Calculated properties

crystal & space group & case & functional & remark & result & experimental value \\
\hline
In$_2$Cu$_2$PtPdZr$_2$ & P$\bar{4}$m2, tetragonal & - & r²SCAN & - & zirconium 4d density of states at the Fermi energy per eV per zirconium atom 0.78; palladium 4d density of states at the Fermi energy per eV per palladium atom 0.13; platinum 5d density of states at the Fermi energy per eV per platinum atom 0.22; copper 3d density of states at the Fermi energy per eV per copper atom 0.14; indium 5s density of states at the Fermi energy per eV per indium atom 0.013; indium 5p density of states at the Fermi energy per eV per indium atom 0.26 & - \\
Co$_2$IrNb & Amm2, orthorhombic & - & r²SCAN & - & volume per atom 12.9 Å^3/atom & - \\
YLaC & Pmmn, orthorhombic & - & r2SCAN+rVV10 & - & g(E$_F$) 0.73 per eV per atom & - \\
Fe6GaMg & P4/mmm & - & PBEsol & - & B$_0$ 150 GPa & - \\
IrSnLi$_4$O$_6$ & C2, monoclinic & - & HSE06 & - & computed minimum vertical gap between the valence and conduction bands 1.72 eV & - \\
CrCaO$_4$ & Cmcm, orthorhombic & - & r2SCAN with spin–orbit coupling & - & r2SCAN+SOC band gap 2.58 eV & - \\
RuFe$_3$Y$_2$ & P6$_3$/mmc, hexagonal & - & r²SCAN & - & absolute value of the nuclear quadrupole coupling constant of ruthenium 67.1 MHz; highest Ru NQR frequency 20.1 MHz & - \\
Bi$_2$FeZr$_3$Sc$_3$ & P$\bar{6}$2m, hexagonal & - & r²SCAN & - & volume per atom 23.1 Å^3/atom & - \\
Y2Pd4Au3 & C2/m & - & r²SCAN & - & resistivity–mean free path product along the worst axis 28.8 ×10⁻¹⁶ Ω m² & - \\
Ba3Sr2Pt & Immm & - & r²SCAN & - & 44 component of the elastic stiffness tensor in Voigt notation 9.3 GPa; 55 component of the elastic stiffness tensor in Voigt notation 3.2 GPa; 66 component of the elastic stiffness tensor in Voigt notation 10.1 GPa & - \\
wolframite-type NiMoO4 & P2/c & +1.2% uniaxial strain along [100] & PBEsol & not the ground state & maximum site-projected spin moment 1.480 Bohr magnetons; strain energy per atom 0.679 meV atom⁻¹; uniaxial stress σ (positive in tension) 1.792 GPa & unstrained NiMoO4 (C2/m): ordered moment 1.45 μB (for Ni, 1.5 K, neutron powder diffraction) \\
NaNbTe2 & No. 194 & - & r2SCAN+rVV10 & - & nearest-neighbour bond length d(Nb–Te) 2.81 angstrom; nearest-neighbour bond length d(Na–Te) 3.14 angstrom & - \\
Al$_2$Se$_2$S & I4$_1$md, tetragonal & - & r2SCAN+rVV10 & - & in-plane (ab) electron effective mass 0.37 m0; c-axis electron effective mass 0.52 m0 & - \\
ordered Cd$_{0.25}$Zn$_{0.75}$S$_{0.25}$Se$_{0.75}$ & Cm, monoclinic & - & LDA & - & CBM effective mass 0.10 m0 & - \\
Au$_2$Y$_2$Te & P$\bar{6}$m2, hexagonal & - & r²SCAN & without LO-TO splitting & highest Γ-point phonon frequency 172 cm^-1 & - \\
non-crystalline Al$_{0.61}$B$_{0.33}$Si$_{0.06}$O$_{0.78}$N$_{0.5}$ & - & - & r2SCAN+rVV10 & a learned potential made the glass & gravimetric density 2.767 g/cm3; elastic modulus 146.811 GPa; average cation coordination number 3.882; mean bond length ⟨d⟩ 1.725 angstrom; formation energy per atom (E$_{form}$) -2.219 eV per atom & - \\
RhTi$_3$ & Cmcm, orthorhombic & - & PBEsol & - & bulk resistivity at room temperature 41.8 μΩ-cm & - \\
Al$_2$RhRu$_2$Ti & P2/m, monoclinic & - & r²SCAN & - & D(E) averaged from about 0.4 eV below to about 0.4 eV above E$_F$ 0.404 states/eV per atom & - \\
AgPd$_8$Ni$_2$ & C2/m, monoclinic & - & r2SCAN with spin–orbit coupling & - & spin magnetization μ₀M 0.33 T & - \\
non-crystalline HfO$_2$-Sc$_2$O$_3$-Ta$_2$O$_5$ (molar ratio 87.6:7.9:4.5) & - & - & r2SCAN+rVV10 & a learned potential made the glass & gravimetric density 8.801 g/cm3; elastic modulus 153.673 GPa; average cation coordination number 6.374; mean bond length ⟨d⟩ 2.101 angstrom; formation energy per atom (E$_{form}$) -3.687 eV per atom & - \\
HfCr$_3$GaSe$_8$ & R3m, rhombohedral & (01$\bar{1}$2) slab, terminated by 3 Se, with Cr$_2$Se beneath, from the bulk band edges & HSE06 & - & surface ionization energy 6.16 eV & - \\
Al$_2$Pd$_6$Ba$_3$ & Im$\bar{3}$m, cubic & - & r²SCAN & - & computed bandgap energy 0.00 eV & - \\
CsAsIF$_3$ & C2/m, monoclinic & - & r²SCAN & - & main component V$_{zz}$ of the EFG tensor at Cs 2.90 ×10²¹ V/m²; Cs quadrupolar asymmetry parameter η$_Q$ 0.92; absolute value of the nuclear quadrupole coupling constant of cesium 0.240 MHz; highest Cs NQR frequency 0.047 MHz; main component V$_{zz}$ of the EFG tensor at As -23.2 ×10²¹ V/m²; As quadrupolar asymmetry parameter η$_Q$ 0.04 & - \\
YInSe2 & R3m & - & r2SCAN+rVV10 & - & hole eff. mass (ab plane) 0.42 m0; hole effective mass along the c axis 0.15 m0 & - \\
Pt$_3$PdCa$_4$ & P4/mmm, tetragonal & - & r²SCAN & - & R(450 nm) 59 %; R(550 nm) 70 %; R(633 nm) 75 %; R(650 nm) 75 % & - \\
Ag$_7$Pt & Fm$\bar{3}$m, cubic & - & PBEsol with spin–orbit coupling & - & TCR at 300 K 0.35 % per K; specific electrical resistance at 77 K 0.53 μΩ-cm; 300 K resistivity of a 8 nm line along the most conductive of the three axes 21 μΩ-cm; 300 K current-weighted mean free path of conduction electrons 53 nm; transport relaxation time τ$_{tr}$ (Drude model, 300 K) 48 fs; Wiedemann–Franz electronic thermal conductivity at 300 K 260 W/m-K & - \\
ordered Hg$_{0.6}$Zn$_{0.4}$S & Cm, monoclinic & - & AM05 & - & directionally averaged hole effective mass (harmonic mean) 0.190 m0 & - \\
AgGa2Al2 & R-3m & - & r²SCAN & - & average net Bader charge per Ag atom -0.51 e; average net Bader charge per Ga atom -0.17 e; average net Bader charge per Al atom 0.43 e & - \\
GeSe$_2$O$_6$ & P2$_1$/c, monoclinic & Al$_\text{Ge}$ & DD-RSH-CAM & - & (1-/0) charge transition level above the VBM 1.99 eV; (1-/0) charge transition level below the CBM 5.82 eV & - \\
Tl2TeO3 & P21/c & - & r2SCAN+rVV10 shifted to the HSE06 gap & - & E$_{onset}$ (direct absorption, α = 1/μm) 3.21 eV; computed energy difference ΔE (absorption onset minus band gap) 0.11 eV; E$_{onset}$ (direct absorption, α = 10/μm) 3.61 eV; direct-transition absorption coefficient α(589 nm) 0.00 per μm; theoretical maximum power conversion efficiency of a 0.5 μm thick solar cell from direct absorption 2.8 % & - \\
Zn2GaPN4 & I-4 & - & r²SCAN & - & lowest zone-center optical phonon frequency (negative if imaginary) 174.4 cm^-1 & - \\
ordered AlP$_{0.5}$As$_{0.25}$Sb$_{0.25}$ & Amm2, orthorhombic & biaxial ε$_∥$ = +1.5%, (001) plane & r²SCAN & - & strain energy per atom 3.764 meV atom⁻¹; half-trace of the in-plane stress tensor (compression negative) 1.714 GPa & - \\